Computed values

C$_{14}$H$_{14}$Br$_{4}$O$_{5}$ in No. 2 was studied in r2SCAN+rVV10, where its theoretical E$_{g}$ equals 3.74 eV.
HfZr$_{2}$NbN$_{4}$ in No. 47 was studied in HSE, where its theoretical E$_{g}$ equals 0.00 eV.
Within HSE, PbMg$_{3}$SeTe$_{3}$ in No. 25 is found to have a theoretical E$_{g}$ of 1.89 eV.
Within GW (G0W0 from r2SCAN), Ru$_{2}$SiGe in No. 4 (at the lattice parameters of Fe$_{2}$SiGe) (remark: doubtful) is found to have a theoretical E$_{g}$ of 0.20 eV. In experiments on unstrained RuSi0.5Ge0.5 (alloy, P213), the band gap is 0.2 eV (electrical transport).
InAlSb2 in R3m was studied in B3PW91, where its theoretical E$_{g}$ equals 1.35 eV.
C14H12O2 in P-1 was studied in HSE, where its theoretical E$_{g}$ equals 4.19 eV.
Within HSE06+D3, BiInF8 in C2/c is found to have a theoretical E$_{g}$ of 5.10 eV.
Within HSE, TbZn$_{2}$PN$_{4}$ in No. 121 (remark: 4f levels left out) is found to have a theoretical E$_{g}$ of 3.79 eV.
Within GW (G0W0 from r2SCAN), Mg$_{2}$Cd$_{3}$Se$_{5}$ in No. 166 (at the lattice parameters of Mg$_{2}$Cd$_{3}$S$_{5}$) is found to have a theoretical E$_{g}$ of 0.92 eV.
MnSiP$_{5}$ in No. 2 was studied in HSE, where its theoretical E$_{g}$ equals 1.14 eV.
Within DD-PBE0, Al$_{4}$Te$_{3}$SeAt$_{4}$ in No. 1 (at a pressure of 0.5 GPa) is found to have a theoretical E$_{g}$ of 2.17 eV.
LaCdAl in C2/m was studied in r²SCAN, where its theoretical E$_{g}$ equals 0.00 eV.